Calculated properties

1. Zn<sub>3</sub>SSe<sub>2</sub> (I-4m2), biaxial ε<sub>∥</sub> = +1.6%, (001) plane: GW (G0W0@r2SCAN) calculated band gap 2.7 eV
2. trigonal PtBiSbO6 (P-31c): GW (G0W0@r2SCAN) calculated band gap 3.0 eV
3. MgZn<sub>2</sub>SeTe<sub>2</sub> (Imm2), at the lattice parameters of CdZn<sub>2</sub>SeTe<sub>2</sub>: DD-RSH-CAM calculated band gap 2.8 eV
4. Ge<sub>4</sub>SSe<sub>3</sub> (Pm), [010] axis strained uniaxially by +1%: mBJ calculated band gap 1.3 eV; vs experimental value: GeS0.25Se0.75 (alloy, Pnma): band gap 1.27 eV (nanostructure, diffuse reflectance)
5. Ba<sub>2</sub>Bi<sub>2</sub>O<sub>7</sub> (C2/m), (010)-plane biaxial strain: -3.6%, cell clamped out of plane: hybrid DFT (HSE06) calculated band gap 2.7 eV
6. CrSnV3Te8 (R3m): hybrid DFT (HSE06) calculated band gap 0.0 eV
7. P2-sodium cobalt oxide (P6<sub>3</sub>/mmc): LDA (VWN) calculated band gap 0.7 eV
8. In<sub>4</sub>S<sub>3</sub> (C2/m): DFT (r2SCAN) calculated band gap 0.8 eV
9. NaBa<sub>4</sub>CuC<sub>2</sub>O<sub>10</sub> (I-42m): DFT (LDA) calculated band gap 1.2 eV
10. Ga<sub>5</sub>Al<sub>3</sub>As<sub>8</sub> (Amm2): TM calculated band gap 1.2 eV
11. Na<sub>2</sub>SrOsCl<sub>8</sub> (P2/m): hybrid DFT (HSE06) calculated band gap 1.9 eV
12. Lu2O3 (Ia-3): LAK calculated band gap 4.1 eV; vs experimental value: band gap 5.5 eV